Simulation summary

We ran r2SCAN+rVV10 on rhombohedral Se3 Sr4 in R-3m and found that its bulk modulus is 35 GPa.

When hexagonal Au2 Fe1 Zr6 in P-62m is calculated with r2SCAN meta-GGA, the single-crystal elastic constant C11 is 158 GPa, the single-crystal elastic constant C12 is 98.0 GPa, the single-crystal elastic constant C13 is 87.3 GPa, the single-crystal elastic constant C33 is 148 GPa and the single-crystal elastic constant C44 is 27.9 GPa.

When cubic Cu1 Ir1 Mg1 Nb1 in F-43m is calculated with r2SCAN meta-GGA, the net magnetic moment μ is 0.04 μB per atom.

We ran r2SCAN meta-GGA on BaAl2O4 in Pnma and found that its V/N is 11.8 Å³/atom. Experimentally, BaAl2O4 (P6322) has a volume of 14.88 Å³/atom (diffraction).

When rhombohedral Co5 Cu1 O8 in R-3m is calculated with r2SCAN+U, the basal-plane hole effective mass is 3.5 m0 and the mh* along c is 1.6 m0.

We ran r2SCAN meta-GGA on rhombohedral Hf6 N1 S1 in R-3 and found that its unscreened plasma frequency is 2.37 eV, its root-mean-square Fermi velocity is 3.36 ×10⁵ m/s, its ρ·λ is 30.3 ×10⁻¹⁶ Ω m², its minimum plasma frequency is 2.11 eV, its maximum Drude plasma frequency is 2.49 eV and its figure of merit ρλ along the optimal transport axis is 27.6 ×10⁻¹⁶ Ω m².

When trigonal Br1 F2 N3 Sr6 in P-3m1 is calculated with r2SCAN meta-GGA, the r2SCAN-calculated gap in the absence of spin-orbit effects is 1.99 eV.

We ran r2SCAN+rVV10 on monoclinic C12H13BrO3 in P2_1 and found that its B/G is 1.98, its longitudinal sound velocity vL is 3.59 km/s, its shear-wave speed cs is 1.98 km/s, its Debye sound velocity vD is 2.20 km/s, its Debye temperature is 314 K and its theoretical minimum κL is 0.96 W/m·K.